CuAu-ordered copper indium sulfide (space group P-4m2) | DFT (r2SCAN) | linear thermal expansion coefficient α_a at 300 K: 9.0 ppm/°C | coefficient of linear thermal expansion (CLTE) parallel to b at 300 K: 9.0 ppm/°C | axial thermal expansivity α_c at 300 K: 9.0 ppm/°C
lakargiite (calcium zirconate) | DFT (r2SCAN) | linear thermal expansion coefficient α_a at 300 K: 2.9 ppm/°C | coefficient of linear thermal expansion (CLTE) parallel to b at 300 K: 9.3 ppm/°C | axial thermal expansivity α_c at 300 K: 12.9 ppm/°C; vs experiment: linear thermal expansion coefficient = 10.3 10⁻⁶/K, linear thermal expansion coefficient = 15.1 10⁻⁶/K (along c, 298 to 1675 K, high-temperature X-ray diffraction)
MnPtF6 (space group R-3) | r2SCAN+U | linear thermal expansion coefficient α_a at 300 K: 29.0 ppm/°C | coefficient of linear thermal expansion (CLTE) parallel to b at 300 K: 29.0 ppm/°C | axial thermal expansivity α_c at 300 K: -3.7 ppm/°C
Cu2Nb8O21 (space group C2/m) | DFT (r2SCAN) | linear thermal expansion coefficient α_a at 300 K: 5.7 ppm/°C | coefficient of linear thermal expansion (CLTE) parallel to b at 300 K: 5.0 ppm/°C | axial thermal expansivity α_c at 300 K: 4.2 ppm/°C
Ga7BN8 (space group Cm) | DFT (r2SCAN) | linear thermal expansion coefficient α_a at 300 K: 3.3 ppm/°C | coefficient of linear thermal expansion (CLTE) parallel to b at 300 K: 5.6 ppm/°C | axial thermal expansivity α_c at 300 K: 4.0 ppm/°C
orthorhombic magnesium germanium nitride | DFT (r2SCAN) | linear thermal expansion coefficient α_a at 300 K: 3.9 ppm/°C | coefficient of linear thermal expansion (CLTE) parallel to b at 300 K: 6.4 ppm/°C | axial thermal expansivity α_c at 300 K: 3.3 ppm/°C
ordered ZnSe0.75S0.25 (space group R3m) | DFT (r2SCAN) | linear thermal expansion coefficient α_a at 300 K: 7.8 ppm/°C | coefficient of linear thermal expansion (CLTE) parallel to b at 300 K: 7.8 ppm/°C | axial thermal expansivity α_c at 300 K: 7.6 ppm/°C
Cu2MgGeSe4 (space group I-42m) | DFT (r2SCAN) | linear thermal expansion coefficient α_a at 300 K: 8.3 ppm/°C | coefficient of linear thermal expansion (CLTE) parallel to b at 300 K: 8.3 ppm/°C | axial thermal expansivity α_c at 300 K: 10.8 ppm/°C